La5As4Se in I4/mmm, #139; r2SCAN+rVV10; energy above hull (E_hull): 12 meV per atom; atomization energy per atom: 5.56 eV/atom; DOS at the Fermi level: 0.22 per eV per atom; unenhanced Sommerfeld coefficient γ: 5.1 mJ/(mol K²); calculated density: 6.11 g/cm^3
Sc2Ag3Au intermetallic in P4mm, #99; r²SCAN; energy above hull (E_hull): 0.0 meV per atom; atomization energy per atom: 3.80 eV/atom; DOS at the Fermi level: 0.34 per eV per atom; unenhanced Sommerfeld coefficient γ: 4.86 mJ/(mol K²); calculated density: 9.14 g/cm^3; formation energy E_f calculated with spin–orbit coupling (SOC): -0.466 eV/atom
Ni3Sn2 intermetallic in R-3m, #166; r²SCAN; energy above hull (E_hull): 30 meV per atom; atomization energy per atom: 4.28 eV/atom; DOS at the Fermi level: 0.56 per eV per atom; unenhanced Sommerfeld coefficient γ: 6.60 mJ/(mol K²); calculated density: 8.93 g/cm^3; formation energy E_f calculated with spin–orbit coupling (SOC): -0.184 eV/atom; vs observed: Ni3Sn2 (γ): formation enthalpy -192.3 kJ/mol, or -0.3986 eV/atom
Mg3Ir2In3 in P-62m; r²SCAN; energy above hull (E_hull): 84 meV per atom; atomization energy per atom: 3.60 eV/atom; DOS at the Fermi level: 0.37 per eV per atom; unenhanced Sommerfeld coefficient γ: 7.04 mJ/(mol K²); calculated density: 8.82 g/cm^3; formation energy E_f calculated with spin–orbit coupling (SOC): -0.262 eV/atom
CaAu2Ga intermetallic in P6_3/mmc, #194; r²SCAN; energy above hull (E_hull): 45 meV per atom; atomization energy per atom: 3.58 eV/atom; DOS at the Fermi level: 0.36 per eV per atom; unenhanced Sommerfeld coefficient γ: 3.44 mJ/(mol K²); calculated density: 10.18 g/cm^3; formation energy E_f calculated with spin–orbit coupling (SOC): -0.648 eV/atom
BaMnSi in Cmcm; r2SCAN+rVV10; energy above hull (E_hull): 34 meV per atom; atomization energy per atom: 3.90 eV/atom; DOS at the Fermi level: 0.33 per eV per atom; unenhanced Sommerfeld coefficient γ: 2.31 mJ/(mol K²); calculated density: 4.07 g/cm^3
potassium copper sulfide K3Cu8S6 in C2/m, #12; r²SCAN; energy above hull (E_hull): 16 meV per atom; atomization energy per atom: 3.64 eV/atom; DOS at the Fermi level: 0.34 per eV per atom; unenhanced Sommerfeld coefficient γ: 13.6 mJ/(mol K²); calculated density: 4.36 g/cm^3; vs observed: density 4.24 g/cm³ (monoclinic, X-ray density)
Ba2IrPt3Sn4 intermetallic in P-4m2, #115; r²SCAN; energy above hull (E_hull): 26 meV per atom; atomization energy per atom: 4.88 eV/atom; DOS at the Fermi level: 0.56 per eV per atom; unenhanced Sommerfeld coefficient γ: 13.2 mJ/(mol K²); calculated density: 10.58 g/cm^3; formation energy E_f calculated with spin–orbit coupling (SOC): -0.728 eV/atom
strontium cobalt nitride Sr3Co3N5 in P-1, #2; r²SCAN; energy above hull (E_hull): 82 meV per atom; atomization energy per atom: 4.39 eV/atom; DOS at the Fermi level: 0.29 per eV per atom; unenhanced Sommerfeld coefficient γ: 7.4 mJ/(mol K²); calculated density: 5.37 g/cm^3
RhGa2 intermetallic in Cmcm, #63; r²SCAN; energy above hull (E_hull): 13 meV per atom; atomization energy per atom: 4.27 eV/atom; DOS at the Fermi level: 0.31 per eV per atom; unenhanced Sommerfeld coefficient γ: 2.19 mJ/(mol K²); calculated density: 8.86 g/cm^3
MgNiPd4Ga2 intermetallic in P4/mmm, #123; r²SCAN; energy above hull (E_hull): 47 meV per atom; atomization energy per atom: 4.13 eV/atom; DOS at the Fermi level: 0.19 per eV per atom; unenhanced Sommerfeld coefficient γ: 3.52 mJ/(mol K²); calculated density: 9.56 g/cm^3
LiPtCd2 intermetallic in Fm-3m, #225; r²SCAN; energy above hull (E_hull): 0.0 meV per atom; atomization energy per atom: 2.82 eV/atom; DOS at the Fermi level: 0.31 per eV per atom; unenhanced Sommerfeld coefficient γ: 2.88 mJ/(mol K²); calculated density: 10.37 g/cm^3; formation energy E_f calculated with spin–orbit coupling (SOC): -0.455 eV/atom
Ag4Au2Bi3 intermetallic in C2/m, #12; r²SCAN; energy above hull (E_hull): 137 meV per atom; atomization energy per atom: 2.70 eV/atom; DOS at the Fermi level: 0.37 per eV per atom; unenhanced Sommerfeld coefficient γ: 7.83 mJ/(mol K²); calculated density: 11.97 g/cm^3; formation energy E_f calculated with spin–orbit coupling (SOC): 0.122 eV/atom
barium ruthenium carbide BaRu2C2 in Fddd, #70; r²SCAN; energy above hull (E_hull): 121 meV per atom; atomization energy per atom: 5.93 eV/atom; DOS at the Fermi level: 0.22 per eV per atom; unenhanced Sommerfeld coefficient γ: 2.65 mJ/(mol K²); calculated density: 8.15 g/cm^3
Ti5FeRh6 in Immm; r²SCAN; energy above hull (E_hull): 12 meV per atom; atomization energy per atom: 5.82 eV/atom; DOS at the Fermi level: 0.58 per eV per atom; unenhanced Sommerfeld coefficient γ: 16.4 mJ/(mol K²); calculated density: 8.75 g/cm^3
Y2Fe3Rh intermetallic in P6_3/mmc, #194; r²SCAN; energy above hull (E_hull): 119 meV per atom; atomization energy per atom: 4.83 eV/atom; DOS at the Fermi level: 0.62 per eV per atom; unenhanced Sommerfeld coefficient γ: 8.76 mJ/(mol K²); calculated density: 7.22 g/cm^3
ruthenium iridium germanide RuIrGe2 in Pmc2_1, #26; r²SCAN; energy above hull (E_hull): 25 meV per atom; atomization energy per atom: 5.58 eV/atom; DOS at the Fermi level: 0.30 per eV per atom; unenhanced Sommerfeld coefficient γ: 2.84 mJ/(mol K²); calculated density: 12.23 g/cm^3; formation energy E_f calculated with spin–orbit coupling (SOC): -0.268 eV/atom
Y2Rh2Au in P4/mbm; r²SCAN; energy above hull (E_hull): 30 meV per atom; atomization energy per atom: 5.34 eV/atom; DOS at the Fermi level: 0.55 per eV per atom; unenhanced Sommerfeld coefficient γ: 6.50 mJ/(mol K²); calculated density: 9.61 g/cm^3; formation energy E_f calculated with spin–orbit coupling (SOC): -0.833 eV/atom
Ti4Rh3Pt2 intermetallic in C2/m, #12; r²SCAN; energy above hull (E_hull): 85 meV per atom; atomization energy per atom: 5.99 eV/atom; DOS at the Fermi level: 0.59 per eV per atom; unenhanced Sommerfeld coefficient γ: 12.51 mJ/(mol K²); calculated density: 10.9 g/cm^3; formation energy E_f calculated with spin–orbit coupling (SOC): -0.824 eV/atom
Ti4GePN2 in P-6m2, #187; r²SCAN; energy above hull (E_hull): 49 meV per atom; atomization energy per atom: 5.87 eV/atom; DOS at the Fermi level: 0.37 per eV per atom; unenhanced Sommerfeld coefficient γ: 6.96 mJ/(mol K²); calculated density: 5.38 g/cm^3
Mg2Au8Zn intermetallic in Immm, #71; r²SCAN; energy above hull (E_hull): 31 meV per atom; atomization energy per atom: 3.25 eV/atom; DOS at the Fermi level: 0.23 per eV per atom; unenhanced Sommerfeld coefficient γ: 6.1 mJ/(mol K²); calculated density: 14.55 g/cm^3; formation energy E_f calculated with spin–orbit coupling (SOC): -0.316 eV/atom
TiV2Ga in P42/mmc; r²SCAN; energy above hull (E_hull): 43 meV per atom; atomization energy per atom: 4.49 eV/atom; DOS at the Fermi level: 0.63 per eV per atom; unenhanced Sommerfeld coefficient γ: 5.92 mJ/(mol K²); calculated density: 6.16 g/cm^3
tungsten ruthenium phosphide WRuP in Pnma, #62; r²SCAN; energy above hull (E_hull): 58 meV per atom; atomization energy per atom: 6.25 eV/atom; DOS at the Fermi level: 0.71 per eV per atom; unenhanced Sommerfeld coefficient γ: 4.98 mJ/(mol K²); calculated density: 13.02 g/cm^3; formation energy E_f calculated with spin–orbit coupling (SOC): -0.345 eV/atom
YbFe2Al10 intermetallic in Cmcm, #63; r²SCAN; energy above hull (E_hull): 0.0 meV per atom; atomization energy per atom: 3.92 eV/atom; DOS at the Fermi level: 0.38 per eV per atom; unenhanced Sommerfeld coefficient γ: 11.7 mJ/(mol K²); calculated density: 4.62 g/cm^3; formation energy E_f calculated with spin–orbit coupling (SOC): -0.284 eV/atom; vs observed: Sommerfeld coefficient 35 mJ/(mol K²) (roughly, at a low temperature, from the heat capacity, on a single crystal)